First-principles data

[r2SCAN] cubic Al12Mo (space group No. 204): phonon entropy at 50 K = 10 J/(mol K), phonon entropy at 100 K = 66 J/(mol K), phonon entropy at 200 K = 207 J/(mol K), phonon entropy at 298 K = 315 J/(mol K), phonon entropy at 600 K = 528 J/(mol K), phonon entropy at 1000 K = 690 J/(mol K)
[r2SCAN+U] NbV3O8 (space group Cm): phonon entropy at 100 K = 40 J/(mol K), phonon entropy at 200 K = 125 J/(mol K), phonon entropy at 298 K = 204 J/(mol K), phonon entropy at 600 K = 379 J/(mol K), phonon entropy at 1000 K = 523 J/(mol K)
[r2SCAN] Au2S (space group Pn-3m): phonon entropy at 50 K = 40.2 J/(mol K), phonon entropy at 100 K = 70.2 J/(mol K), phonon entropy at 200 K = 108.6 J/(mol K), phonon entropy at 298 K = 134.7 J/(mol K), phonon entropy at 600 K = 184.5 J/(mol K), phonon entropy at 1000 K = 222.3 J/(mol K); vs measured: standard entropy 139.2 J/(mol K) (298.15 K, integrated calorimetric heat capacity)
[r2SCAN] BaCu9Si4 (space group I4/mcm): phonon entropy at 50 K = 29 J/(mol K), phonon entropy at 100 K = 123 J/(mol K), phonon entropy at 200 K = 298 J/(mol K), phonon entropy at 298 K = 423 J/(mol K), phonon entropy at 600 K = 657 J/(mol K), phonon entropy at 1000 K = 833 J/(mol K)
[r2SCAN] cubic Mo3V (space group No. 225): phonon entropy at 50 K = 4.0 J/(mol K), phonon entropy at 100 K = 24.0 J/(mol K), phonon entropy at 200 K = 70.4 J/(mol K), phonon entropy at 298 K = 105.2 J/(mol K), phonon entropy at 600 K = 171.6 J/(mol K), phonon entropy at 1000 K = 222.0 J/(mol K)
[r2SCAN] Cs2LuF5 (space group C2/m): phonon entropy at 50 K = 52.0 J/(mol K), phonon entropy at 100 K = 124.0 J/(mol K), phonon entropy at 200 K = 228.0 J/(mol K), phonon entropy at 298 K = 298.4 J/(mol K), phonon entropy at 600 K = 431.2 J/(mol K), phonon entropy at 1000 K = 532.0 J/(mol K)
[r2SCAN+U] orthorhombic Nb2Ni4O9 (space group No. 60): phonon entropy at 50 K = 10 J/(mol K), phonon entropy at 100 K = 54 J/(mol K), phonon entropy at 200 K = 170 J/(mol K), phonon entropy at 298 K = 273 J/(mol K), phonon entropy at 600 K = 498 J/(mol K), phonon entropy at 1000 K = 680 J/(mol K)
[r2SCAN] trigonal CdO4Zn3 (space group No. 156): phonon entropy at 50 K = 21.6 J/(mol K), phonon entropy at 100 K = 60.8 J/(mol K), phonon entropy at 200 K = 134.4 J/(mol K), phonon entropy at 298 K = 193.6 J/(mol K), phonon entropy at 600 K = 318.4 J/(mol K), phonon entropy at 1000 K = 416.8 J/(mol K)
[r2SCAN] monoclinic Ag3Cl2F6Sn (space group No. 12): phonon entropy at 50 K = 79 J/(mol K), phonon entropy at 100 K = 175 J/(mol K), phonon entropy at 200 K = 323 J/(mol K), phonon entropy at 298 K = 425 J/(mol K), phonon entropy at 600 K = 623 J/(mol K), phonon entropy at 1000 K = 773 J/(mol K)
[r2SCAN] trigonal INiO6Pb (space group No. 149): phonon entropy at 50 K = 21.6 J/(mol K), phonon entropy at 100 K = 57.6 J/(mol K), phonon entropy at 200 K = 128.7 J/(mol K), phonon entropy at 298 K = 189.0 J/(mol K), phonon entropy at 600 K = 323.1 J/(mol K), phonon entropy at 1000 K = 432.0 J/(mol K)
[r2SCAN] DyIrSi (space group Pnma): phonon entropy at 50 K = 11.7 J/(mol K), phonon entropy at 100 K = 36.3 J/(mol K), phonon entropy at 200 K = 75.0 J/(mol K), phonon entropy at 298 K = 101.7 J/(mol K), phonon entropy at 600 K = 151.8 J/(mol K), phonon entropy at 1000 K = 189.6 J/(mol K)
[r2SCAN] pyrochlore Gd2O7Ru2: phonon entropy at 50 K = 16 J/(mol K), phonon entropy at 100 K = 56 J/(mol K), phonon entropy at 200 K = 145 J/(mol K), phonon entropy at 298 K = 222 J/(mol K), phonon entropy at 600 K = 389 J/(mol K), phonon entropy at 1000 K = 524 J/(mol K)